{"formula": "YAgZn2", "sg": "Cmcm", "xc": "r2SCAN", "interband ε2 at 3 eV": 9.8, "interband ε2 at 5 eV": 6.3}
{"formula": "Mo2SeS3", "sg": "P3m1", "case": "niobium dopant on a molybdenum site, 1a site (0, 0, 0), most favorable growth conditions for the defect", "xc": "r2SCAN+rVV10 with HSE06 band edges", "defect formation energy ΔHD,q (q = 0, EF = EV) [eV]": 0.19, "defect formation energy ΔHD,q (q = -1, EF = EV) [eV]": 0.28}
{"formula": "HfGeS", "sg": "P4/nmm", "xc": "r2SCAN", "dω_max/dP [cm-1/GPa]": 2.9, "Grüneisen parameter of the highest-frequency mode": 1.27, "lowest mode gamma of vibrations at 50 cm-1 or higher": 0.9, "K0 [GPa]": 133}
{"formula": "Ni5Cu2Al", "sg": "Pbam", "xc": "r2SCAN", "Al quadrupolar coupling constant CQ (absolute value) [MHz]": 2.81, "highest NQR transition frequency for Al [MHz]": 0.814}
{"formula": "CdHfO3", "sg": "R-3", "case": "biaxially strained by +2.4% in the (10-10) plane, cell otherwise fixed", "xc": "r2SCAN", "lowest Γ-point phonon frequency excluding acoustic modes (imaginary reported as negative) [cm^-1]": 92.50}
{"formula": "Al4NP2Sb", "sg": "P-4m2", "case": "+1.6% biaxial strain in the (110) plane", "xc": "PBEsol", "remark": "without LO-TO splitting", "top zone-centre optical mode [cm^-1]": 471}
{"formula": "NbPtB", "sg": "Cmcm", "xc": "r2SCAN", "DOS(EF) (with SOC) [per eV per atom]": 0.40, "E_coh (SOC) [eV/atom]": 6.66}
{"formula": "BaAu2BAs", "sg": "I4mm", "case": "lattice fixed to that of BaIr2BAs", "xc": "HSEsol", "computed Eg [eV]": 0.00}
{"formula": "TeSeO4", "sg": "Pmc21", "xc": "DD-r2SCANH with spin-orbit coupling", "computed Eg [eV]": 4.89}
{"formula": "HfSc3Ga4Sb4", "sg": "I4mm", "xc": "PBEsol", "lowest Γ-point phonon frequency excluding acoustic modes (imaginary reported as negative) [cm^-1]": 41.40}
{"formula": "LaSi2P6", "sg": "Cmc21", "xc": "r2SCAN", "occupied P 3p band center relative to the valence band maximum [eV]": -3.46}
{"formula": "GeO2", "sg": "Pna21", "xc": "HSEsol", "computed Eg^dir [eV]": 5.719, "experiment": "GeO2 (rutile, P42/mnm): band gap 4.68 eV (10 K, optical absorption)"}